Computed values

Compound  Space group  Case  Method  Remark  Result  expt.
orthorhombic Al$_2$Sn$_2$Se$_3$S  Fmm2, No. 42  uniaxially strained by -1.5% along [010]  DFT-PBEsol  -  lowest optical phonon at the zone centre (negative if imaginary) 50.82 cm⁻¹  -
rhombohedral AgBr$_3$  R-3m, No. 166  -  DFT-r2SCAN  -  lowest optical phonon at the zone centre (negative if imaginary) 48.63 cm⁻¹  -
cubic CrMn$_2$Pd  Fm-3m, No. 225  -  DFT (LDA)  doubtful  lowest optical phonon at the zone centre (negative if imaginary) 193.0 cm⁻¹  -
tetragonal K$_2$BaSrSb$_2$  P-4m2, No. 115  -  DFT-HSE06  -  lowest optical phonon at the zone centre (negative if imaginary) 63.85 cm⁻¹  -
monoclinic LuVS₄  No. 15  at the lattice parameters of LuNbS₄  SevenNet-0 (machine-learned potential)  -  lowest optical phonon at the zone centre (negative if imaginary) 40.93 cm⁻¹  -
orthorhombic Zr$_2$Ti$_3$VO$_2$  Imm2, No. 44  -  DFT-HSE06  -  lowest optical phonon at the zone centre (negative if imaginary) 149.4 cm⁻¹  -
hexagonal AgCuGa$_2$O$_4$  P-6m2, No. 187  under 1.5 GPa  PBEsol+U  -  lowest optical phonon at the zone centre (negative if imaginary) 38.40 cm⁻¹  -
rhombohedral LaPdNiZn  R3m, No. 160  -  DFT-HSE06  -  lowest optical phonon at the zone centre (negative if imaginary) 77.79 cm⁻¹  -
monoclinic BiSbTe$_2$I$_2$  Pm, No. 6  -  optB88-vdW  -  lowest optical phonon at the zone centre (negative if imaginary) 45.21 cm⁻¹  -
monoclinic InGaBAlP$_4$  Pm, No. 6  uniaxially strained by -1.2% along [001]  DFT-HSE06  -  lowest optical phonon at the zone centre (negative if imaginary) 68.37 cm⁻¹  -
monoclinic Al$_8$P$_5$Sb$_3$  Pm, No. 6  +2.25% equibiaxial strain in (010)  DFT-PBEsol  -  lowest optical phonon at the zone centre (negative if imaginary) 40.76 cm⁻¹  -
ZnTe  F-43m  -1.5% biaxial strain in the (001) plane  DFT-PBEsol  -  lowest optical phonon at the zone centre (negative if imaginary) 184.6 cm⁻¹; mean lattice thermal conductivity at 300 K 21.75 W/(m K); lattice thermal conductivity across the c axis at 300 K 21.59 W/(m K); lattice thermal conductivity along the c axis at 300 K 22.09 W/(m K); mean lattice thermal conductivity at 300 K with a single isotope of each element 22.99 W/(m K)  unstrained ZnTe (F-43m): thermal conductivity 18 W/(m K) (300 K); unstrained ZnTe (cubic, F-43m): thermal conductivity 0.18 W/(cm K), or 18 W/(m K) (300 K)
trigonal SnGe  P-3m1, No. 164  under 1 GPa  MACE-MPA-0 (machine-learned potential)  -  lowest optical phonon at the zone centre (negative if imaginary) 46.57 cm⁻¹  -
YPdZn4  R3m  -  DFT-r2SCAN  -  lowest optical phonon at the zone centre (negative if imaginary) 75.23 cm⁻¹  -
trigonal MgMnTeO$_6$  P312, No. 149  -  DFT-r2SCAN  not the ground state  lowest optical phonon at the zone centre (negative if imaginary) 182.5 cm⁻¹  -
tetragonal TaWN  P4/nmm, No. 129  -  DFT-HSE06  -  lowest optical phonon at the zone centre (negative if imaginary) 116.1 cm⁻¹  -
monoclinic CdMg$_3$S$_2$Te$_2$  Pm, No. 6  -  DFT-r2SCAN  -  lowest optical phonon at the zone centre (negative if imaginary) 43.63 cm⁻¹; mean electronic relative permittivity 4.901; long-wavelength refractive index (mean over directions) 2.214  -
trigonal Ca$_2$CoO$_3$  P-3m1, No. 164  at the lattice parameters of Ca$_2$MnO$_3$  DFT-PBEsol  -  lowest optical phonon at the zone centre (negative if imaginary) 113.1 cm⁻¹  -
tetragonal NaAlI$_4$  I-4, No. 82  -  DFT (LDA)  -  lowest optical phonon at the zone centre (negative if imaginary) 23.50 cm⁻¹  -
anti-CdI2-type Ti2O  P-3m1  +4.5% shear strain between [11-20] and [1-100]  HSE12s  -  lowest optical phonon at the zone centre (negative if imaginary) 181.0 cm⁻¹  -
tetragonal Zr$_2$InAl  P4/mmm, No. 123  +1% equibiaxial strain in (100)  DFT-PBEsol  -  lowest optical phonon at the zone centre (negative if imaginary) 98.61 cm⁻¹  -
B2ClBr5  Pm  -  HSE06+D3  -  lowest optical phonon at the zone centre (negative if imaginary) 20.87 cm⁻¹  -
rhombohedral GeSbTe$_3$  R3m, No. 160  uniaxially strained by -0.8% along [1-100]  rVV10  -  lowest optical phonon at the zone centre (negative if imaginary) 37.32 cm⁻¹  -
monoclinic Cs$_2$Cd$_2$SSe$_2$  C2/m, No. 12  -2% equibiaxial strain in (100)  DFT-PBEsol  -  lowest optical phonon at the zone centre (negative if imaginary) 27.87 cm⁻¹  -